compound  symmetry  system  theory  calculated band-gap energy [eV]  experiment
trirutile LiNbWO$_{6}$  -  -  HSE  3.91  -
MgVO2  R-3m  -  GGA-PBE  1.07  -
Ga4SbAs3  P-43m  -  HSE  0.81  GaAs0.75Sb0.25 (alloy, F-43m): band gap = 1.08 eV (film, 300 K, photoemission)
cubic calcium fluoride  -  under uniaxial strain of +3% in the [001] direction  HSE06@PBE  9.30  unstrained CaF2 (Fm-3m): band gap = 11.92 eV
Si4Ge3Sn  Pm  -0.75% biaxial strain in the (100) plane  PW91  0.00  -
cassiterite (tin dioxide)  -  initial structure: rutile  HSE  2.73  optical gap = 3.63 eV (powder, diffuse reflectance)
NbGa$_{3}$  I4/mmm  -  GGA-PBE  0.00  -
cubic cesium germanium bromide  -  -  r2SCAN+rVV10  0.55  -
LaScO3  P3m1  -  HSE  5.06  LaScO3 (Pnma): band gap = 6.0 eV (onset of optical conductivity)
Cs3BP2  Immm  -  GGA-PBE  1.43  -
Ga$_{6}$TeSe$_{3}$S$_{2}$  Cm  atomically thin sheet, 2 monolayers  HSE06@PBE  2.18  -
La2AgSBr5  Pm  -  r²SCAN  2.99  -
Ni$_{3}$Al$_{4}$  C2/m  uniaxially strained by +1% along [001], zero transverse strain  LDA  0.00  -
B2 thallium chloride  -  -  HSE  2.85  band gap = 3.22 eV (indirect)
AgNaO  P4/nmm  -  GGA-PBEsol  0.00  -
PdTl  Pm$\bar{3}$m  -  r²SCAN  0.00  -